r²SCAN+rVV10 gives K2UO4 (potassium uranate) in I4/mmm a calculated minimum vertical gap between the valence and conduction bands of 2.30 eV.

HSE06 gives LiHS in Ama2 a calculated minimum vertical gap between the valence and conduction bands of 4.66 eV.

HSE06 gives Cs3Sb2Te3 in R3 a calculated minimum vertical gap between the valence and conduction bands of 2.07 eV.

HSE06 gives AgPbTeF in P4/nmm a calculated minimum vertical gap between the valence and conduction bands of 2.12 eV.

HSE06+D3 predicts that Cu7Ga11S20 in P222 has a calculated minimum vertical gap between the valence and conduction bands of 2.06 eV, a ρ of 4.25 g/cc and an E_hull (compound itself excluded from the hull) of 42 meV per atom.

r2SCAN predicts that Li2BaCdSb2 in P3m1 has a calculated minimum vertical gap between the valence and conduction bands of 0.71 eV.

HSE06+D3 gives ZnIn2Se4 (zinc indium selenide) in P21/m a calculated minimum vertical gap between the valence and conduction bands of 1.83 eV, a ρ of 5.69 g/cc and an E_hull (compound itself excluded from the hull) of 17 meV per atom. When ZnIn2Se4 (alloy, I-42m) is measured, the smallest direct gap is 1.82 eV. When ZnIn2Se4 (defect chalcopyrite, I-4) is measured, the density is 5.44 g/cm³.

r2SCAN predicts that AsCl5 (arsenic pentachloride) in Pmmn has a calculated minimum vertical gap between the valence and conduction bands of 1.74 eV.